1. EuPt$_4$Ge$_{12}$ in #204: r2SCAN meta-GGA ΔE$_f$ -0.37 eV atom⁻¹
2. α-AgSbS$_2$ in #15, (1 0 1) surface, top layer half a plane of Ag, then S: r2SCAN meta-GGA outward displacement of the outermost Ag atoms relative to the slab centre -0.99 Å
3. beta-TeO$_3$, -0.8% uniaxial deformation along [0001]: GW (G₀W₀@HSE06) calculated bandgap energy 3.97 eV; vs experiment: unstrained TeO3 (R-3c): band gap 3.1 eV (reanalysis of a published diffuse reflectance spectrum)
4. Mn$_2$FePdNi$_2$ in #99, (1 1 0) surface, film thickness 7.7 Å: r2SCAN meta-GGA DOS near E$_F$ (about ±0.2 eV) 0.482 states/eV per atom, spin polarization P close to the Fermi level -44.31 %, largest local magnetic moment (spin contribution) 4.266 Bohr magnetons
5. NaAlSiS$_4$ in #82: HSE06 hybrid DFT ΔE$_f$ -1.07 eV atom⁻¹
6. ThNI in #129: vdW-DF-cx calculated density 8.13 g/cm^3, energy above the convex hull of competing phases -339 meV per atom
7. TiPd$_2$Pt$_3$ in #65: r2SCAN meta-GGA average imaginary part of the interband relative permittivity (800–2500 nm) 46
8. MgCdZnSe3 in P63mc, at 6 GPa: HSE06 hybrid DFT lattice parameter a 4.055 Å, length of lattice vector c 20.05 Å, calculated density 5.107 g/cm^3, average nearest-neighbour interatomic distance 2.461 Å, d$_{min}$(Mg–first shell) 2.481 Å, longest Mg–neighbour distance in the first coordination sphere 2.500 Å
9. Cu$_2$GaBS$_4$ in #82, (1 0 1) surface, top layer S, then B, S and Ga, from the bulk band edges: r2SCAN meta-GGA conduction band minimum below the vacuum level 3.46 eV
10. Sc$_2$Se$_3$ in #70, interstitial F: r²SCAN, against HSE06's band edges donor transition level below the conduction band minimum 0.97 eV, acceptor transition level relative to the valence band maximum 0.49 eV, min(E$_T$ − E$_V$, E$_C$ − E$_T$) for the deepest defect level 0.49 eV
11. reidite (ZrSiO$_4$) in #88: r2SCAN meta-GGA max. phonon frequency 1022 1/cm, highest zone-centre LO frequency 1022 1/cm, average phonon frequency 479 1/cm, Debye temperature Θ$_D$ based on the mean phonon frequency ⟨ω⟩ 919 K, width of the widest forbidden frequency range between phonon bands 108 1/cm, ZPVE 89.1 meV per atom; vs experiment: ZrSiO4 (zircon, I41/amd): Debye temperature 725 K (derived from elastic constants)
12. Lu$_2$AgSn in #225: r2SCAN meta-GGA mean atomic volume 23.4 Å3/atom
13. Ca$_2$ZnSb$_2$ in #62: r²SCAN+rVV10 density of states effective mass for electrons 0.55 m_0, effective density of states for electrons at T = 300 K 1e+19 cm⁻³, gap to the next-higher conduction band 0.04 eV, hole mass 0.29 m_0, m*$_{DOS}$,h 0.43 m_0, valence-band effective DOS at 300 K 7e+18 cm⁻³
14. CsSrBi in P4/nmm: r²SCAN+rVV10 shifted to the HSE06 gap n(E ⊥ c) at 589 nm 3.26, index of refraction along c at a wavelength of 589 nm 3.66
15. Ag in #225, +1.5% biaxial strain parallel to (111), zero out-of-plane strain: PBEsol+D3(BJ) DOS near E$_F$ (about ±0.2 eV) 0.259 states/eV per atom, average electron speed at the Fermi level 14.25 10⁵ m/s, elastic strain energy 6.454 meV per atom, direction-averaged in-plane stress σ$_{ip}$ (positive for tension) 4.452 GPa
16. Ir2O2F3 in C2/c, (001) surface, 10.8 Å film: r2SCAN meta-GGA average nearest-neighbour interatomic distance 1.959 Å, geometric slab thickness excluding atomic radii 10.78 Å, minimum distance between any two atoms 1.856 Å